{"formula": "ordered AlP0.5As0.25Sb0.25", "sg": "Amm2", "case": "+1.5% (001) biaxial strain", "xc": "r²SCAN", "maximum first-shell P–neighbour separation r_max [Å]": 2.459, "lattice strain Δd/d0 of the (001) planes [%]": -1.457}
{"formula": "Mg2HgSe3", "sg": "Cc", "case": "Mn_Mg, Wyckoff 4a (0, 0.08, 0), at the chemical potential limit that most favors the defect", "xc": "r2SCAN+rVV10 with HSE06 band edges", "E_form at the VBM (q = 0) [eV]": -0.07}
{"formula": "ZrZnGe", "sg": "P4/nmm", "xc": "r²SCAN", "cell volume per atom [Å3/atom]": 17.2}
{"formula": "C8O4Se2", "sg": "Pnnm", "case": "at 0.5 GPa", "xc": "r2SCAN+D3(BJ)", "cell parameter a [Å]": 3.951, "lattice constant b [Å]": 8.830, "unit-cell edge length c [Å]": 11.50, "ρ [g/cm^3]": 2.633, "average nearest-neighbor distance [Å]": 1.347, "shortest bond length from C to its first coordination sphere [Å]": 1.200, "experiment": "C8O4Se2 (Pnnm): a = 4.155, b = 8.943, c = 11.601 Å (crystal structure determination, on the paper's own axes)"}
{"formula": "MoCrCo", "sg": "Imma", "xc": "r²SCAN", "4d orbital population per Mo atom (occupied states)": 5.3, "occupied Mo 4d band centre relative to EF [eV]": -2.56, "3d orbital population per Cr atom (occupied states)": 5.2, "occupied Cr 3d band centre relative to EF [eV]": -2.37, "3d orbital population per Co atom (occupied states)": 7.7, "occupied Co 3d band centre relative to EF [eV]": -2.75}
{"formula": "ordered Sn0.1Ge0.3Si0.6", "sg": "Imm2", "case": "+1.5% (100) biaxial strain", "xc": "GGA-PBEsol", "cell volume per atom [Å3/atom]": 22.5}
{"formula": "TiCr2", "sg": "Fd-3m", "xc": "GGA-PBEsol", "density of electronic states g(E) within roughly 0.2 eV on either side of the Fermi level [states/eV per atom]": 0.539}
{"formula": "iron pyroborate", "sg": "P-1", "xc": "r2SCAN+U", "Néel temperature TN [K]": 31, "mean-field critical temperature [K]": 43, "energy span of the magnon dispersion [meV]": 8.1}
{"formula": "Hf26.9La6.3Ba1.7O65 glass", "xc": "r2SCAN+rVV10", "remark": "a learned potential made the glass", "specific heat capacity in the harmonic approximation at 500 K [J/g·K]": 0.324, "specific heat capacity in the harmonic approximation at 600 K [J/g·K]": 0.334}
{"formula": "hafnium indium carbide MAX phase", "case": "dilute Ag solute", "xc": "r²SCAN", "remark": "it replaces In", "heat of solution ΔH_sol at the solubility limit [eV]": 0.63, "volume change [Å³ per solute atom]": -0.6}
{"formula": "Gd3Ni6Ga2", "sg": "Im-3m", "xc": "r²SCAN", "elastic stiffness C11 [GPa]": 159, "elastic stiffness C12 [GPa]": 82.6, "elastic stiffness C44 [GPa]": 70.1}
{"formula": "CrVSe4", "sg": "P-6m2", "xc": "r2SCAN+rVV10", "me* in the ab plane [m_e]": 1.1, "conduction-band effective mass along c [m_e]": 9.1}
{"formula": "RbSi2O4(OH)", "sg": "C2/m", "xc": "r²SCAN", "modulus of elasticity in shear [GPa]": 15, "modulus of elasticity [GPa]": 39}
{"formula": "Mg8InBi6", "sg": "R-3", "xc": "r2SCAN+rVV10", "shortest Mg–Bi distance [Å]": 2.91, "shortest In–Bi distance [Å]": 3.26}
{"formula": "Cs2GaF5", "sg": "P4/mmm", "xc": "r²SCAN", "2p orbital population per F atom (occupied states)": 5.7, "occupied F 2p band center relative to the valence band maximum [eV]": -1.08}
{"formula": "HfAg5", "sg": "P4/mmm", "xc": "DFT-LDA", "density of electronic states g(E) within roughly 0.2 eV on either side of the Fermi level [states/eV per atom]": 0.469}
{"formula": "Dy3Sb2Te", "sg": "Immm", "case": "(1 0 3) face", "xc": "r2SCAN+rVV10", "surface energy per unit area [J/m²]": 0.73}
{"formula": "MgZrPtAg", "sg": "F-43m", "case": "Ti_Zr, on 1 of 8 sublattice sites", "xc": "GGA-PBEsol", "density of electronic states g(E) within roughly 0.4 eV on either side of the Fermi level [states/eV per atom]": 0.638}
{"formula": "Ca3Cu7Ag2", "sg": "R-3m", "xc": "r²SCAN", "Im ε_inter at ħω = 3 eV": 6.2, "Im ε_inter at ħω = 5 eV": 4.6}
{"formula": "B2 MnZn", "sg": "Pm-3m", "xc": "r²SCAN", "bulk modulus [GPa]": 94}
{"formula": "Zr6MnFe5", "sg": "Immm", "xc": "r²SCAN", "cell volume per atom [Å3/atom]": 17.1}
{"formula": "CuAu-ordered GaAs0.5P0.5", "case": "(0 0 1) face, terminated by a half-occupied layer of Ga, with P beneath, from the bulk band edges", "xc": "r²SCAN", "surface electron affinity [eV]": 3.43}
{"formula": "Sr2Ag3Sn6", "sg": "P-62m", "xc": "r²SCAN", "shortest Ag–Sn distance [Å]": 2.72, "shortest Sr–Sn distance [Å]": 3.50}
{"formula": "TeSe2", "sg": "P2_1", "xc": "r2SCAN+rVV10", "remark": "without LO-TO splitting", "ω_max(Γ) [cm^-1]": 223}